First-principles data

[DFT (r2SCAN)] monoclinic AlLa2P3 in No. 15: shortest Al–P bond length = 2.29 Å, shortest La–P bond length = 2.91 Å
[DFT (r2SCAN)] VW in Amm2 (remark: doubtful): DOS near EF (about ±0.2 eV) = 0.931 states/eV per atom
[DFT (r2SCAN)] CdO in P3m1 (remark: may be too low, without LO-TO splitting): phonon cutoff frequency = 474 cm⁻¹
[DFT (r2SCAN)] tetragonal Sn3AgPd12 in No. 123: reflectivity (450 nm) = 60 %, reflectivity (550 nm) = 62 %, reflectivity (633 nm) = 64 %, reflectivity (650 nm) = 65 %
[DFT (r2SCAN)] orthorhombic TeO3 in No. 62: calculated lowest direct bandgap = 1.92 eV, calculated Eg (with SOC) = 1.90 eV; vs expt.: TeO3 (R-3c): band gap = 3.1 eV (reanalysis of a published diffuse reflectance spectrum)
[DFT (r2SCAN)] orthorhombic AlPd8Ge2 in No. 71: density of states at the Fermi level = 0.29 per eV per atom
[r2SCAN+rVV10] monoclinic CsKOHI in No. 11: magnitude of the K quadrupole coupling constant = 1.83 MHz, highest nuclear quadrupole resonance frequency of potassium = 0.914 MHz, principal EFG component Vzz at the O site = 14.2 ×10²¹ V/m², asymmetry parameter of the electric field gradient at O = 0.03, magnitude of the O quadrupole coupling constant = 8.78 MHz, highest nuclear quadrupole resonance frequency of oxygen = 2.63 MHz
[r2SCAN+rVV10] hexagonal CuLa3SiSe7 in No. 173: vibrational free energy at 50 K = 28 meV per atom, vibrational free energy at 100 K = 23 meV per atom, vibrational free energy at 200 K = 0.0 meV per atom, vibrational free energy at 298 K = -33 meV per atom, vibrational free energy at 600 K = -179 meV per atom, vibrational free energy at 1000 K = -432 meV per atom
[r2SCAN+rVV10] monoclinic OsKOCl4 in No. 12: monolayer electron affinity χ = 6.34 eV, geometric thickness of one layer (without vdW radii) = 3.32 Å, interlayer d-spacing of the bulk = 5.77 Å, shortest interlayer contact = 3.47 Å
[DFT (r2SCAN)] CaMgPt in Pnma: first moment of the normalized calcium partial phonon density of states = 166 cm⁻¹, first moment of the normalized magnesium partial phonon density of states = 231 cm⁻¹, first moment of the normalized platinum partial phonon density of states = 77 cm⁻¹
[DFT (r2SCAN)] alpha-Al2O3 in R-3c, Y on Al's site next to Y on Al's site: E_bind (positive if bound) for Y_Al[+] + Y_Al[+] ⇌ (Y_Al–Y_Al)[2+] = -0.02 eV, E_bind (positive if bound) for Y_Al[0] + Y_Al[+] ⇌ (Y_Al–Y_Al)[+] = 0.26 eV, E_bind (positive if bound) for Y_Al[0] + Y_Al[0] ⇌ (Y_Al–Y_Al)[0] = 0.11 eV
[r2SCAN with HSE06 band edges] monoclinic AgIrS2O8 in No. 12, Ir vacancy, in the growth regime where the defect forms most readily (remark: further charges may be stable): E_form at the VBM (q = -2) = 3.67 eV, E_form at the VBM (q = -3) = 5.54 eV